First-principles data

crystal; symmetry; system; lab value; method; remark; result
B3 BeTe; -; -2.25% uniaxial strain along [110]; -; GFN1-xTB (tight binding); -; frequency of the lowest Γ-point optical mode (negative values denote imaginary frequencies) 634.9 cm^-1
BaNbBiO6; P312; -; -; r²SCAN+D3(BJ)-ATM; -; "frequency of the lowest Γ-point optical mode (negative values denote imaginary frequencies) 47.89 cm^-1; mean clamped-ion dielectric constant 4.351; directionally averaged long-wavelength refractive index 2.086"
PbSb2O6; #12; -; PbSb2O6 (P-31m): refractive index 2.092 (at 589 nm, in the basal plane, immersion in Cargille liquids); r²SCAN; -; "frequency of the lowest Γ-point optical mode (negative values denote imaginary frequencies) 40.30 cm^-1; mean clamped-ion dielectric constant 4.234; directionally averaged long-wavelength refractive index 2.058"
Li3H3I2ClBr3; #8; -; -; r²SCAN; -; "frequency of the lowest Γ-point optical mode (negative values denote imaginary frequencies) 29.54 cm^-1; mean clamped-ion dielectric constant 2.810; directionally averaged long-wavelength refractive index 1.676"
YbCs2Cl4; #139; -; -; r²SCAN; -; frequency of the lowest Γ-point optical mode (negative values denote imaginary frequencies) 38.51 cm^-1
MoNbS3Se; #156; -0.75% uniaxial strain along [11-20]; -; rVV10; -; frequency of the lowest Γ-point optical mode (negative values denote imaginary frequencies) 23.51 cm^-1
xenotime-type GdAsO4; -; +1.12% shear strain between [110] and [001]; -; HSE06; -; frequency of the lowest Γ-point optical mode (negative values denote imaginary frequencies) 99.89 cm^-1
In3NAs2; #156; -; -; SG4; -; frequency of the lowest Γ-point optical mode (negative values denote imaginary frequencies) 22.68 cm^-1
Cu2AgI4; #82; -; -; PBEsol; -; frequency of the lowest Γ-point optical mode (negative values denote imaginary frequencies) 41.46 cm^-1
Ir2Hf2Ca; #139; -; -; MACE-MPA-0 (machine-learned potential); -; frequency of the lowest Γ-point optical mode (negative values denote imaginary frequencies) 83.52 cm^-1
NiAlP; #194; -; -; PBEsol; -; frequency of the lowest Γ-point optical mode (negative values denote imaginary frequencies) -86.50 cm^-1
Ti4Si2SnPb; #10; -; -; HSE06; -; frequency of the lowest Γ-point optical mode (negative values denote imaginary frequencies) 50.28 cm^-1
In7N3As3Sb; #44; -0.8% uniaxial strain along [001]; -; r²SCAN; -; frequency of the lowest Γ-point optical mode (negative values denote imaginary frequencies) 27.26 cm^-1
MoN; P63/mmc; +2.4% biaxial strain in the (10-10) plane; -; HISS; -; frequency of the lowest Γ-point optical mode (negative values denote imaginary frequencies) 114.3 cm^-1
ZrTi2AlB; P4/mmm; -; -; PET-MAD-S 1.6 (machine-learned potential); -; frequency of the lowest Γ-point optical mode (negative values denote imaginary frequencies) 152.6 cm^-1
NiMn2Cr; #225; +3.6% biaxial strain in the (001) plane; -; PBEsol; doubtful; frequency of the lowest Γ-point optical mode (negative values denote imaginary frequencies) 201.7 cm^-1